DFT results

Within r2SCAN, Ti2TaW intermetallic in No. 74 is found to have an energy above the convex hull of 106 meV/atom, an atomization energy per atom of 6.27 eV atom⁻¹, an electronic DOS g(EF) of 1.29 per eV per atom, a band-structure Sommerfeld coefficient γ_band of 12.16 mJ/(mol K²), a ρ_calc of 11.23 g/cc and a heat of formation with spin-orbit effects included of 0.057 eV atom⁻¹.
Within r²SCAN+rVV10, Sr(H2PO2)2 (strontium phosphinate) in No. 15 is found to have a vibrational entropy S_vib at T = 50 K of 15 J/(mol K), a vibrational entropy S_vib at T = 100 K of 51 J/(mol K), a vibrational entropy S_vib at T = 200 K of 118 J/(mol K), a vibrational entropy S_vib at T = 298 K of 169 J/(mol K), a vibrational entropy S_vib at T = 600 K of 292 J/(mol K) and a vibrational entropy S_vib at T = 1000 K of 404 J/(mol K).
NbMnIr2 in P4/mmm was studied in r2SCAN, where its energy above the convex hull equals 15 meV/atom, its atomization energy per atom equals 6.51 eV atom⁻¹, its electronic DOS g(EF) equals 0.69 per eV per atom, its band-structure Sommerfeld coefficient γ_band equals 6.48 mJ/(mol K²), its ρ_calc equals 14.93 g/cc and its heat of formation with spin-orbit effects included equals -0.527 eV atom⁻¹.
chalcopyrite magnesium germanium diphosphide (MgGeP2) was studied in r2SCAN, where its softest optical mode frequency at q = 0 (negative if unstable) equals 115.5 cm^-1, its isotropically averaged linear thermal expansion coefficient (TEC) at 300 K equals 4.076 ppm/°C, its Grüneisen parameter at 300 K equals 0.537, its Cp(300 K) equals 86.76 J/(mol K) and its S(298.15 K) equals 100.52 J/(mol K).
Ru2Ir9Co in P4/mmm (-0.5% biaxial strain in the (100) plane) was studied in PBEsol+DMFT, where its Sommerfeld coefficient equals 27.54 mJ/(mol K²).
Within PBEsol+DMFT, PdCuPSeS in Cmc21 is found to have a Sommerfeld coefficient of 2.980 mJ/(mol K²).
Within r2SCAN, Pd5Au6Zn intermetallic in No. 65 is found to have an energy above the convex hull of 29 meV/atom, an atomization energy per atom of 3.72 eV atom⁻¹, an electronic DOS g(EF) of 0.37 per eV per atom, a band-structure Sommerfeld coefficient γ_band of 10.6 mJ/(mol K²), a ρ_calc of 15.34 g/cc and a heat of formation with spin-orbit effects included of -0.185 eV atom⁻¹.
NaNb3O8 (sodium triniobate) in No. 72 was studied in r²SCAN, harmonic, at constant volume, where its lattice specific heat at 298 K in the harmonic approximation (r2SCAN) equals 224 J/(mol K).
Within r2SCAN, TaPd7Pt4 intermetallic in No. 2 is found to have an energy above the convex hull of 37 meV/atom, an atomization energy per atom of 5.21 eV atom⁻¹, an electronic DOS g(EF) of 0.95 per eV per atom, a band-structure Sommerfeld coefficient γ_band of 26.9 mJ/(mol K²), a ρ_calc of 15.57 g/cc and a heat of formation with spin-orbit effects included of -0.263 eV atom⁻¹.
the yttrium scandium plutonium sulfide Y2Sc3PuS6 in No. 12 was studied in r2SCAN, where its energy above the convex hull equals 21 meV/atom, its atomization energy per atom equals 5.61 eV atom⁻¹, its electronic DOS g(EF) equals 0.48 per eV per atom, its band-structure Sommerfeld coefficient γ_band equals 13.6 mJ/(mol K²), its ρ_calc equals 5.30 g/cc and its heat of formation with spin-orbit effects included equals -2.161 eV atom⁻¹.
the copper zirconium selenide CuZr4Se8 in No. 216 was studied in r2SCAN, where its energy above the convex hull equals 25 meV/atom, its atomization energy per atom equals 5.04 eV atom⁻¹, its electronic DOS g(EF) equals 0.31 per eV per atom, its band-structure Sommerfeld coefficient γ_band equals 9.6 mJ/(mol K²) and its ρ_calc equals 5.47 g/cc.
Within PBEsol+DMFT, Sc4HfTiCo6 intermetallic in No. 139 is found to have a Sommerfeld coefficient of 44.83 mJ/(mol K²).
the copper scandium sulfide Cu3ScS3 in No. 148 was studied in r2SCAN, where its vibrational entropy S_vib at T = 50 K equals 25.2 J/(mol K), its vibrational entropy S_vib at T = 100 K equals 77.7 J/(mol K), its vibrational entropy S_vib at T = 200 K equals 165.9 J/(mol K), its vibrational entropy S_vib at T = 298 K equals 228.2 J/(mol K), its vibrational entropy S_vib at T = 600 K equals 345.1 J/(mol K) and its vibrational entropy S_vib at T = 1000 K equals 433.3 J/(mol K).
Within r2SCAN, Mo3P in I-42m is found to have a superconducting gap Δ of 1.9 meV, a relative spread of SC gap values of 19 %, a London magnetic penetration depth of 100 nm, a coherence length of 14 nm, a renormalized Sommerfeld coefficient γ0(1 + λep) of 14 mJ/(K² mol of formula units) and a total DOS at the Fermi level (both spins) of 0.75 per eV per atom. In experiments on it, the Sommerfeld coefficient is 10.32 mJ/(mol K²) (by heat capacity, on a polycrystal).
Sr3Cu4Zn2 intermetallic in No. 12 was studied in r2SCAN, where its energy above the convex hull equals 45 meV/atom, its atomization energy per atom equals 2.76 eV atom⁻¹, its electronic DOS g(EF) equals 0.48 per eV per atom, its band-structure Sommerfeld coefficient γ_band equals 10.26 mJ/(mol K²) and its ρ_calc equals 5.17 g/cc.
Sr2Rh4CuSn3 intermetallic in No. 115 was studied in r2SCAN, where its energy above the convex hull equals 23 meV/atom, its atomization energy per atom equals 4.45 eV atom⁻¹, its electronic DOS g(EF) equals 0.42 per eV per atom, its band-structure Sommerfeld coefficient γ_band equals 9.8 mJ/(mol K²), its ρ_calc equals 7.90 g/cc and its heat of formation with spin-orbit effects included equals -0.550 eV atom⁻¹.